Calculated properties

Sc5Ga2Sb [I4/mcm] by r²SCAN → hull distance 9 meV/atom, atomisation energy per atom 4.28 eV atom⁻¹, electronic density of states at the Fermi level N(EF) 0.83 per eV per atom, bare linear specific-heat coefficient γb 15.60 mJ/(mol K²), density 4.70 g/cm³, E_form (SOC) -0.730 eV atom⁻¹
Mo2Te3Se [P-6m2] by r2SCAN+rVV10 → constant-volume heat capacity (Cv, 50 K) 42.6 J/(mol K), constant-volume heat capacity (Cv, 100 K) 93.6 J/(mol K), constant-volume heat capacity (Cv, 200 K) 130.8 J/(mol K), constant-volume heat capacity (Cv, 298 K) 140.4 J/(mol K), constant-volume heat capacity (Cv, 600 K) 147.0 J/(mol K), constant-volume heat capacity (Cv, 1000 K) 148.8 J/(mol K)
Ca2Ni3IrSi4 [P-4m2] by r²SCAN → hull distance 10 meV/atom, atomisation energy per atom 5.13 eV atom⁻¹, electronic density of states at the Fermi level N(EF) 0.36 per eV per atom, bare linear specific-heat coefficient γb 8.5 mJ/(mol K²), density 6.12 g/cm³, E_form (SOC) -0.732 eV atom⁻¹
half-Heusler copper manganese antimonide (MnCuSb) by r²SCAN → hull distance 28 meV/atom, atomisation energy per atom 3.35 eV atom⁻¹, electronic density of states at the Fermi level N(EF) 0.09 per eV per atom, bare linear specific-heat coefficient γb 0.66 mJ/(mol K²), density 7.08 g/cm³, E_form (SOC) -0.126 eV atom⁻¹ [expt.: Sommerfeld coefficient = 3 mJ/(mol K²) (at low temperatures, from the heat capacity, on a single crystal)]
CaAl2Ge2 [P-3m1] by r²SCAN → hull distance 0.0 meV/atom, atomisation energy per atom 3.89 eV atom⁻¹, electronic density of states at the Fermi level N(EF) 0.05 per eV per atom, bare linear specific-heat coefficient γb 0.65 mJ/(mol K²), density 3.69 g/cm³
La2Co3PdAs4 [P-4m2] by r²SCAN → hull distance 40 meV/atom, atomisation energy per atom 4.60 eV atom⁻¹, electronic density of states at the Fermi level N(EF) 0.39 per eV per atom, bare linear specific-heat coefficient γb 9.3 mJ/(mol K²), density 8.18 g/cm³
RbMgBO3 [P213] by r²SCAN → constant-volume heat capacity (Cv, 50 K) 22.2 J/(mol K), constant-volume heat capacity (Cv, 100 K) 52.2 J/(mol K), constant-volume heat capacity (Cv, 200 K) 85.8 J/(mol K), constant-volume heat capacity (Cv, 298 K) 104.4 J/(mol K), constant-volume heat capacity (Cv, 600 K) 130.2 J/(mol K), constant-volume heat capacity (Cv, 1000 K) 141.6 J/(mol K)
Sr2Pt3ZnAl4 [P-4m2] by r²SCAN → hull distance 37 meV/atom, atomisation energy per atom 4.52 eV atom⁻¹, electronic density of states at the Fermi level N(EF) 0.52 per eV per atom, bare linear specific-heat coefficient γb 12.2 mJ/(mol K²), density 7.79 g/cm³, E_form (SOC) -0.862 eV atom⁻¹
BaNi2Bi2 [I4/mmm] by r²SCAN → hull distance 140 meV/atom, atomisation energy per atom 3.52 eV atom⁻¹, electronic density of states at the Fermi level N(EF) 0.56 per eV per atom, bare linear specific-heat coefficient γb 6.55 mJ/(mol K²), density 8.99 g/cm³, E_form (SOC) -0.306 eV atom⁻¹
TaRu3 [Imm2] by r²SCAN → hull distance 103 meV/atom, atomisation energy per atom 6.88 eV atom⁻¹, electronic density of states at the Fermi level N(EF) 0.60 per eV per atom, bare linear specific-heat coefficient γb 5.68 mJ/(mol K²), density 13.85 g/cm³, E_form (SOC) -0.169 eV atom⁻¹
Ni3Sn [P63/mmc] by r²SCAN → vibrational contribution to the entropy at 50 K 8.4 J/(mol K), vibrational contribution to the entropy at 100 K 36.8 J/(mol K), vibrational contribution to the entropy at 200 K 89.2 J/(mol K), vibrational contribution to the entropy at 298 K 125.6 J/(mol K), vibrational contribution to the entropy at 600 K 192.8 J/(mol K), vibrational contribution to the entropy at 1000 K 243.2 J/(mol K) [expt.: Ni3Sn (β'): standard entropy = 131.4 J/(mol K) (298 K)]
Ca4PdN [C2/c] by r²SCAN → hull distance 96 meV/atom, atomisation energy per atom 3.49 eV atom⁻¹, electronic density of states at the Fermi level N(EF) 0.40 per eV per atom, bare linear specific-heat coefficient γb 5.58 mJ/(mol K²), density 3.07 g/cm³
TiAl2 [I41/amd] by PBEsol+DMFT → Sommerfeld coefficient γ 2.520 mJ/(mol K²)
Mg2Tc [P4/nmm] by r2SCAN, harmonic → upper edge divided by lower edge of the lowest-frequency gap in the r2SCAN phonon spectrum (set to 1 without a gap) 1, r2SCAN zero-point vibrational energy 38.8 meV/atom, S_vib(298 K, r2SCAN) 81.9 J/(mol K)
Ta2GaC MAX phase [P63/mmc] by r²SCAN → vibrational contribution to the entropy at 50 K 9.2 J/(mol K), vibrational contribution to the entropy at 100 K 35.2 J/(mol K), vibrational contribution to the entropy at 200 K 78.4 J/(mol K), vibrational contribution to the entropy at 298 K 109.6 J/(mol K), vibrational contribution to the entropy at 600 K 172.4 J/(mol K), vibrational contribution to the entropy at 1000 K 221.6 J/(mol K)
VCoIrGa [F-43m] by r²SCAN → hull distance 0.0 meV/atom, atomisation energy per atom 5.32 eV atom⁻¹, electronic density of states at the Fermi level N(EF) 0.15 per eV per atom, bare linear specific-heat coefficient γb 1.44 mJ/(mol K²), density 11.84 g/cm³, E_form (SOC) -0.471 eV atom⁻¹